Computed values

Q: What does DFT-r2SCAN give for Ni7GaAs2Te2 (I4/mmm)?
A: The E_above_hull is 54 meV per atom, the energy of cohesion is 4.05 eV/atom, the electronic DOS g(E_F) is 0.34 per eV per atom, the unenhanced Sommerfeld coefficient γ is 9.6 mJ/(mol K²), the mass per unit volume is 8.03 g/cc and the formation energy with SOC is -0.242 eV/atom.

Q: What does DFT-r2SCAN give for Mg3In4Al (I4/mmm)?
A: The E_above_hull is 59 meV per atom, the energy of cohesion is 2.34 eV/atom, the electronic DOS g(E_F) is 0.39 per eV per atom, the unenhanced Sommerfeld coefficient γ is 7.28 mJ/(mol K²) and the mass per unit volume is 5.21 g/cc.

Task: estimate the DFT-r2SCAN result for Ti2MoFe (Pmma).
Answer: E_above_hull 86 meV per atom, energy of cohesion 5.00 eV/atom, electronic DOS g(E_F) 0.99 per eV per atom, unenhanced Sommerfeld coefficient γ 9.28 mJ/(mol K²) and mass per unit volume 7.02 g/cc

Task: estimate the PBEsol+DMFT result for rhombohedral NiAgCu2 (R3m, #160).
Answer: electronic specific heat coefficient 9.388 mJ/(mol K²)

Task: estimate the DFT-r2SCAN result for monoclinic Mg2ZrTa3N6 (C2/m, #12).
Answer: E_above_hull 107 meV per atom, energy of cohesion 6.53 eV/atom, electronic DOS g(E_F) 0.26 per eV per atom, unenhanced Sommerfeld coefficient γ 7.4 mJ/(mol K²), mass per unit volume 9.96 g/cc and formation energy with SOC -1.379 eV/atom

Task: estimate the DFT-r2SCAN result for tetragonal La2IrPtZn (P4/nmm, #129).
Answer: E_above_hull 68 meV per atom, energy of cohesion 5.28 eV/atom, electronic DOS g(E_F) 0.44 per eV per atom, unenhanced Sommerfeld coefficient γ 5.20 mJ/(mol K²), mass per unit volume 10.17 g/cc and formation energy with SOC -0.811 eV/atom

Q: What does r²SCAN+rVV10 give for rhombohedral CaLaSeS (R3m, #160)?
A: The E_above_hull is 71 meV per atom, the energy of cohesion is 5.39 eV/atom, the electronic DOS g(E_F) is 0.41 per eV per atom, the unenhanced Sommerfeld coefficient γ is 3.88 mJ/(mol K²) and the mass per unit volume is 4.74 g/cc.

Q: What does DFT-r2SCAN give for orthorhombic NiRhPd14 (Amm2, #38)?
A: The E_above_hull is 34 meV per atom, the energy of cohesion is 4.19 eV/atom, the electronic DOS g(E_F) is 1.06 per eV per atom, the unenhanced Sommerfeld coefficient γ is 39.8 mJ/(mol K²) and the mass per unit volume is 11.62 g/cc.

Task: estimate the DFT-r2SCAN result for Nb6RhPd (I4/mmm).
Answer: E_above_hull 83 meV per atom, energy of cohesion 6.19 eV/atom, electronic DOS g(E_F) 1.04 per eV per atom, unenhanced Sommerfeld coefficient γ 19.60 mJ/(mol K²) and mass per unit volume 9.30 g/cc

Q: What does DFT-r2SCAN give for tetragonal TiCr2Pt9 (P4/mmm, #123)?
A: The E_above_hull is 0.0 meV per atom, the energy of cohesion is 5.78 eV/atom, the electronic DOS g(E_F) is 0.98 per eV per atom, the unenhanced Sommerfeld coefficient γ is 27.7 mJ/(mol K²), the mass per unit volume is 17.71 g/cc and the formation energy with SOC is -0.528 eV/atom.

Task: estimate the PBEsol+DMFT result for rhombohedral VSiO2 (R-3m, #166).
Answer: electronic specific heat coefficient 11.916 mJ/(mol K²)

Task: estimate the DFT-r2SCAN result for monoclinic YMg5Sn6 (C2/m, #12).
Answer: E_above_hull 147 meV per atom, energy of cohesion 2.86 eV/atom, electronic DOS g(E_F) 0.38 per eV per atom, unenhanced Sommerfeld coefficient γ 10.8 mJ/(mol K²), mass per unit volume 5.17 g/cc and formation energy with SOC -0.176 eV/atom

Task: estimate the r²SCAN+rVV10 result for glassy As-Se-Ga (33 at.% Se and 17 at.% Ga, balance As) (remark: a learned potential made the glass).
Answer: S_vib(300 K) 4.59 k_B per atom and zero-point vibrational energy 28.3 meV per atom

Q: What does DFT-r2SCAN give for Sr2NiIrZn6 (R-3m)?
A: The E_above_hull is 5 meV per atom, the energy of cohesion is 2.73 eV/atom, the electronic DOS g(E_F) is 0.40 per eV per atom, the unenhanced Sommerfeld coefficient γ is 9.3 mJ/(mol K²), the mass per unit volume is 6.72 g/cc and the formation energy with SOC is -0.313 eV/atom.

Q: What does DFT-r2SCAN give for ScHfCo2 (P4/mmm)?
A: The E_above_hull is 0.0 meV per atom, the energy of cohesion is 5.34 eV/atom, the electronic DOS g(E_F) is 0.37 per eV per atom, the unenhanced Sommerfeld coefficient γ is 3.44 mJ/(mol K²), the mass per unit volume is 9.07 g/cc and the formation energy with SOC is -0.389 eV/atom.

Q: What does DFT-r2SCAN give for ZrPdZn (P-62m)?
A: The E_above_hull is 0.0 meV per atom, the energy of cohesion is 4.35 eV/atom, the electronic DOS g(E_F) is 0.60 per eV per atom, the unenhanced Sommerfeld coefficient γ is 4.29 mJ/(mol K²) and the mass per unit volume is 8.45 g/cc.

Task: estimate the r²SCAN+rVV10 result for rhombohedral Hf2SbTe2 (R-3m, #166).
Answer: E_above_hull 68 meV per atom, energy of cohesion 5.02 eV/atom, electronic DOS g(E_F) 0.34 per eV per atom, unenhanced Sommerfeld coefficient γ 3.95 mJ/(mol K²), mass per unit volume 8.67 g/cc and formation energy with SOC -0.778 eV/atom

Task: estimate the r²SCAN+rVV10 result for orthorhombic K2CoS2 (Ibam, #72).
Answer: constant-volume heat capacity at 50 K 40.0 J/(mol K), constant-volume heat capacity at 100 K 81.0 J/(mol K), constant-volume heat capacity at 200 K 109.5 J/(mol K), constant-volume heat capacity at 298 K 117.0 J/(mol K), constant-volume heat capacity at 600 K 123.0 J/(mol K) and constant-volume heat capacity at 1000 K 124.0 J/(mol K)

Task: estimate the PBEsol+DMFT result for the (010) surface plane of TiSi2-type RuAl2 (film thickness 6.0 Å).
Answer: electronic specific heat coefficient 5.184 mJ/(mol K²)

Task: estimate the r²SCAN+rVV10 result for monoclinic Sm2TbIn3Te6 (C2/m, #12) (remark: 4f levels left out).
Answer: E_above_hull 27 meV per atom, electronic DOS g(E_F) 0.02 per eV per atom, unenhanced Sommerfeld coefficient γ 0.6 mJ/(mol K²), mass per unit volume 6.42 g/cc and formation energy with SOC -1.135 eV/atom

Task: estimate the PBEsol+DMFT result for tetragonal Mo3Pt5 (P4/mmm, #123).
Answer: electronic specific heat coefficient 15.392 mJ/(mol K²)

Task: estimate the r²SCAN+rVV10, harmonic result for monoclinic Ti8OsCu2Te (C2/m, #12) (element: Cu).
Answer: upper-to-lower edge frequency ratio of the lowest phonon band gap (r2SCAN, 1 if no gap) 1.03, r2SCAN zero-point vibrational energy 35.6 meV per atom, vibrational entropy S_vib at 298 K (r2SCAN) 366 J/(mol K), average vibrational frequency of Cu (r2SCAN) 120 cm-1, copper mean force constant ⟨F⟩ calculated with r2SCAN 63 N/m and single-axis r.m.s. atomic displacement √⟨u²⟩ of Cu at T = 0 K (r2SCAN meta-GGA) 0.0502 Å

Task: estimate the DFT-PBEsol result for SrMoO4 (Cmcm).
Answer: lowest zone-center optical phonon frequency (negative if imaginary) 32.76 cm-1, average linear CTE at room temperature 14.04 ppm/°C, macroscopic Grüneisen parameter at room temperature 1.009, constant-pressure heat capacity (Cp) at room temperature 117.18 J/(mol K) and S_298.15 147.54 J/(mol K)
As measured, SrMoO4 (I41/a) has a linear thermal expansion coefficient of 11.5 10⁻⁶/K (powder, 298 to 1273 K, high-temperature X-ray diffraction), a Grüneisen parameter of 0.995 (298 K, Hill average from single-crystal elastic constants, ultrasonic pulse), a heat capacity of 116.7 J/(mol K) (298.15 K, low-temperature calorimetry) and a standard entropy of 30.8 cal/(mol K) (298 K).

Task: estimate the PBEsol+DMFT result for rhombohedral Mg2Co3As (R-3m, #166).
Answer: electronic specific heat coefficient 35.256 mJ/(mol K²)